{"formula": "ZnSn0.125Si0.875As2", "sg": "No. 122", "case": "statistically disordered mixed crystal", "xc": "DFT-HSE06", "calculated VBM–CBM gap [eV]": 1.72}
{"formula": "tetragonal palladium aluminum phosphide (Pd5AlP)", "sg": "No. 123", "xc": "DFT-r2SCAN", "average QTAIM atomic volume of Pd [Å³]": 16.5, "average QTAIM atomic volume of Al [Å³]": 7.5, "average QTAIM atomic volume of P [Å³]": 12.4}
{"formula": "orthorhombic Tl2SbF5", "sg": "No. 63", "xc": "r²SCAN+rVV10", "main component Vzz of the EFG tensor at Sb [×10²¹ V/m²]": -29.5, "electric field gradient asymmetry η at the antimony nucleus": 0.05, "magnitude of CQ(Sb) [MHz]": 388, "highest nuclear quadrupole resonance frequency of antimony [MHz]": 116}
{"formula": "orthorhombic RuSbP", "sg": "No. 31", "xc": "HSE06+SOC", "intrinsic c-axis thermopower at 300 K [uV/K]": 608, "intrinsic c-axis thermopower at 600 K [uV/K]": 350, "intrinsic c-axis thermopower at 900 K [uV/K]": 261}
{"formula": "NpGa3", "sg": "Pm-3m", "observed": "ordered moment 1.56 μB (polycrystal, for Np, 237Np Mössbauer hyperfine field)", "xc": "optPBE-vdW", "maximum atom-resolved spin moment [μ_B]": 3.814}
{"formula": "trigonal rhodium mercury antimonide (Rh3Hg2Sb)", "sg": "No. 164", "xc": "HSE12s+SOC", "calculated VBM–CBM gap [eV]": 0.00}
{"formula": "BaInGa2Ge", "sg": "Imm2", "xc": "DFT-r2SCAN", "mean imaginary part of the interband dielectric function from 800 to 2500 nm": 33}
{"formula": "monoclinic Ag-Mg compound Ag5Mg3", "sg": "No. 12", "xc": "DFT-PBEsol", "heat of formation [eV atom⁻¹]": -0.19}